## vanadium borate (space group P21/m, #11)
r2SCAN + SOC results
magnetic anisotropy constant: 0.061 MJ/m³
magnetic anisotropy energy: 0.018 meV per magnetic atom
spin magnetisation: 0.49 T
measured: VBO3 (R-3c): saturation moment per atom 0.362 μB (single crystal, static magnetisation)

## rock salt zirconium nitride, -1.6% biaxial strain in the (111) plane
HSE06 results
remark: without LO-TO splitting
highest zone-center phonon frequency: 527 cm-1

## Cu2Si2O5 (space group Ccc2, #37)
HSE06 results
volume: 15.9 Å³/atom

## BaNbO3(111) (Pm-3m) contact to GaN(11-20) (P63mc)
r2SCAN+rVV10 with HSE06 band edges results
remark: this method failed a lab check: a barrier's change between two metals on one substrate
electron barrier: 1.04 eV
hole barrier: 2.16 eV

## LaMo6Se4S4 (space group P1)
r2SCAN results
field gradient Vzz (La): -12.0 ×10²¹ V/m²
field gradient's asymmetry (La): 0.15
quadrupole coupling size (La): 59.7 MHz
highest NQR line (La): 12.8 MHz

## Fe8Cu (space group I4/mmm, #139)
r2SCAN results
volume: 11.8 Å³/atom

## MgMn5O8 (space group I-4m2, #119), at 600 K
r2SCAN+U results
median free path (heat carriers): 33 nm
median speed (heat carriers): 3.4 km/s
median lifetime (heat carriers): 7.0 ps

## LaTaO4 (space group C2/c)
r2SCAN results
electrons per atom (filled shells, O 2p): 4.8
band centre from the valence band top (filled shells, O 2p): -1.95 eV

## Tl2MoF5 (space group C2/c)
HSE06 with independent particles, at long wavelengths results
long-wave birefringence by independent particles on HSE06's bands: 0.036
long-wave refractive index by independent particles on HSE06's bands: 1.78

## YCrC2 (space group P63/mmc), double counting: fixed, bands: pbesol, kelvin: 600
PBEsol+DMFT at 600 K with a fixed double counting, paramagnetic results
paramagnet's gap by DMFT: 0.0 eV
mass enhancement by DMFT: 1.59
electronic heat capacity coefficient γ by DMFT, per formula unit: 7.0 mJ/(mol K²)
paramagnet's largest lasting local moment along one axis by DMFT: 0.63 μB
largest instantaneous local moment along one axis by DMFT: 2.09 μB

## Cmcm Pd3S(001) on Pna21 ZnSiN2(010)
r2SCAN+rVV10 with HSE06 band edges results
remark: this method failed a lab check: a barrier's change between two metals on one substrate
electron barrier: 2.74 eV
hole barrier: 2.14 eV

## Fe2Ni3Pt2 (space group C2/m)
r2SCAN results
states at the Fermi level per eV per atom of its element (Fe 3d): 0.82
states at the Fermi level per eV per atom of its element (Ni 3d): 1.04
states at the Fermi level per eV per atom of its element (Pt 5d): 0.36

## Ti5Co4Pt (space group P4/mmm, #123)
EAM (force field) results
remark: doubtful: it relaxed to a cell whose proportions differ from the given one's by over 8%; without LO-TO splitting
highest zone-center phonon frequency: 298 cm-1

## indium vanadate-V, chlorine-on-oxygen substitution, site 4g at 0.25 0.12 0.61
r2SCAN with HSE06 band edges results
remark: further charges may be stable
zero phonon line (hole capture at charge 0): 2.54 eV
relaxation energy (hole capture at charge 0): 0.61 eV
mean phonon energy (hole capture at charge 0): 68 meV
lower bound on the Huang Rhys factor (hole capture at charge 0): 8.9
classical barrier to nonradiative capture (hole capture at charge 0): 1.54 eV
emission peak if radiative (hole capture at charge 0): 1.94 eV

## BaNiO3 (space group P63mc), +1.6% uniaxial strain along [1-100]
PBEsol results
lowest optical phonon at the zone centre (negative if imaginary): 42.59 cm⁻¹

## thorium(IV) nitride (space group R-3m, #166)
r2SCAN + SOC results
undoped conductivity over relaxation time (900 K): 0.00059 ×10¹⁸ per Ω m s

## CoPt3 (space group Pmmm, #47)
r2SCAN results
site moments (Co): 2.28 μB
measured: CoPt3 (L1_2 ordered, Pm-3m): ordered moment 1.64 μB (for Co, bulk, chemically ordered, polarized neutron scattering)

## Co2Ni3Cu (space group P4/mmm, #123)
r2SCAN results
magnetisation: 1.02 T
spin polarisation at Fermi level: -60 %

## V6WGe (space group Pm-3, #200), molybdenum-on-tungsten substitution, 1 in 4
TM results
remark: doubtful: it includes the strain energy of another functional's geometry
substitution energy: 0.00 eV

## Ba2GaO3Cl (space group P4/nmm, #129)
PBEsol results
lowest optical phonon at the zone centre (negative if imaginary): 41.06 cm⁻¹
mean electronic relative permittivity: 4.324
long-wavelength refractive index (mean over directions): 2.079
birefringence (extraordinary less ordinary index): -0.079

## CsRb2K3Cl6 (space group C2/m)
HSE06 results
calculated least direct gap: 6.38 eV
calculated band gap with spin-orbit coupling: 6.34 eV

## ZnIr2S4 (space group Fd-3m), at 300 K
r2SCAN results
median free path (heat carriers): 200 nm
median speed (heat carriers): 2.7 km/s
median lifetime (heat carriers): 76 ps

## MgAg2 (space group Cmcm)
r2SCAN results
absorption of a small sphere in water (400 to 700 nm): 27 μm²/μm³
absorption of a small sphere in water (700 to 1350 nm): 1.2 μm²/μm³

## La4PdCu3 (space group Pmm2, #25)
Meep, on r2SCAN results
wire-grid extinction ratio at 365 nm: 23.3 dB
wire-grid transmittance at 365 nm: 65 %

## HfZn5 (space group P-62m, #189)
r2SCAN results
interband ε2 (3 eV): 16
interband ε2 (5 eV): 13

## W6AlGe (space group Pm-3, #200)
HSE06 results
calculated band gap: 0.00 eV

## Ba4O3 (space group P-43m, #215)
r2SCAN + SOC results
remark: The undoped crystal's own electrons and holes change the coefficient by 10 μV/K or more up to 10¹⁸ per cm³ at 300 K, up to 10¹⁹ at 600 K and up to 10²⁰ at 900 K, and the second set's often at heavier doping and lower temperature too. Those values, of which some even have their sign reversed, hang on the gap, and on giving electrons and holes the same relaxation time. r2SCAN usually makes a gap too narrow. HSE06 gives these bands a gap of 0.46 eV
undoped Seebeck coefficient (300 K): -152 μV/K
undoped Seebeck coefficient (600 K): -67 μV/K
undoped Seebeck coefficient (900 K): -26 μV/K

## indium monoselenide (space group C2/m, #12), -1.5% biaxial strain in the (100) plane
rVV10 results
remark: doubtful: it relaxed to a cell whose proportions differ from the given one's by over 8%
lowest optical phonon at the zone centre (negative if imaginary): 48.20 cm⁻¹

## KCrAs2OSe6 (space group C2, #5)
r2SCAN+rVV10 results
distance to the next valence band of its spin: 0.02 eV

## GaGe (space group P4/nmm, #129)
HSE12s results
calculated band gap: 0.00 eV

## Nb2NiSeS4 (space group Cmcm, #63)
r2SCAN+rVV10 results
field gradient Vzz (Ni): -1.96 ×10²¹ V/m²
field gradient's asymmetry (Ni): 0.19
quadrupole coupling size (Ni): 7.68 MHz
highest NQR line (Ni): 3.86 MHz
field gradient Vzz (Nb): -3.40 ×10²¹ V/m²
field gradient's asymmetry (Nb): 0.99

## GaAl3As2Bi2 (space group P3m1)
PBEsol results
lowest optical phonon at the zone centre (negative if imaginary): 28.79 cm⁻¹